ZnPdF6 (R-3), Zn vacancy by r²SCAN with HSE06 band edges → unpaired electrons (charge 0) 2, unpaired electrons (charge -1) 1, unpaired electrons (charge -2) 0.00
NbRhSb (F-43m) by HSE06 → volume 19.4 Å³ per atom
L10 CoNi (P4/mmm), started as Cmmm by LAK → density of states within about 0.2 eV of the Fermi level 0.613 states/eV per atom, mean Fermi velocity 4.833 10⁵ m/s, spin polarisation near the Fermi level -58.05 %, largest spin moment on one atom 1.983 μB [lab value: CoNi (alloy, Fm-3m): ordered moment = 1.8 μB (for Co, neutron diffuse scattering)]
TaW2MoN4 (#187), O incorporated on the N sublattice (next to 3 Mo and 3 W), 1 in every 16 substituted by rMS-RPBEl → density of states within about 0.4 eV of the Fermi level 0.336 states/eV per atom
MnCo2Al (Fm-3m) by mBEEF → net moment 1.03 μB per atom [lab value: saturation moment per atom = 1 μB]
Sc2SnP (#63) by r2SCAN → interband ε2 (0.5 eV) 26, interband ε2 (0.75 eV) 16, interband ε2 (1 eV) 11, interband ε2 (1.25 eV) 13, interband ε2 (1.5 eV) 12, interband ε2 (2 eV) 15
MoW2Co (#40) by EAM (force field) → shear modulus (Hill average) 110.1 GPa, Young's modulus (Hill average) 290.9 GPa, highest zone-centre vibration of the computed cell 345.0 cm⁻¹, energy of mixing from Mo3Co and W3Co in the Pm-3n structure -5.208 meV/atom, Poisson's ratio (Hill average) 0.322, longitudinal speed of sound in a polycrystal 5.470 km/s
Na2MgSn (#194) by r2SCAN → energy above hull 0.0 meV/atom, cohesive energy 2.07 eV/atom, density 2.85 g/cm³, formation energy with spin-orbit coupling -0.285 eV/atom
Sc3PN (#63) by r2SCAN → electrons outside the atoms per formula unit 0.20
SrAg3As2 (#12) by r2SCAN → states at the Fermi level per eV per atom of its element (Sr 4d) 0.14, states at the Fermi level per eV per atom of its element (Ag 4d) 0.052, states at the Fermi level per eV per atom of its element (As 4s) 0.036, states at the Fermi level per eV per atom of its element (As 4p) 0.36
RuP3 (#2), As incorporated on the P sublattice, 2i site, fractional coordinates 0.33, 0.08, 0.32, growth regime where this defect forms most readily by r²SCAN with HSE06 band edges → formation energy with Fermi level in mid gap 0.05 eV
CaCd2Sb2 (#164) by r²SCAN+rVV10 → net moment 0.00 μB per atom
Tl8TeCl6 (#148) by r²SCAN+rVV10 → band centre from the valence band top (filled shells, Te 5p) -1.02 eV, electrons per atom (filled shells, Cl 3p) 5.4, band centre from the valence band top (filled shells, Cl 3p) -2.99 eV
Ba2Sr7 (#162), neutral Ba on the Sr site (next to 2 Ba and 10 Sr), Sr-rich case, periodic cell with 27 atoms by SG4 → defect formation energy -0.07 eV
NdRh2Ge2 (#139) by r2SCAN → states at the Fermi level 0.54 per eV per atom
V2MoAu (P4/mmm) by vdW-DF-cx → volume 14.7 Å³ per atom